formula  space group  measured  theory  remark  maximum zone-center phonon frequency (no LO-TO splitting) [cm⁻¹]
2H delafossite CuAlO2  -  CuAlO2 (rhombohedral delafossite, R-3m): highest zone-centre phonon 767.2 cm⁻¹ (Raman spectroscopy)  r2SCAN meta-GGA  without LO-TO splitting  864
BiFeO3  P4mm  BiFeO3 (R3c): highest zone-centre phonon 598.84 cm⁻¹ (E mode, highest Raman-active mode)  r2SCAN+U  has imaginary modes; without LO-TO splitting  642
SnSiC  Imm2  -  r2SCAN meta-GGA  without LO-TO splitting  614
BaN6  Fddd  -  DFT (PBEsol)  without LO-TO splitting  2151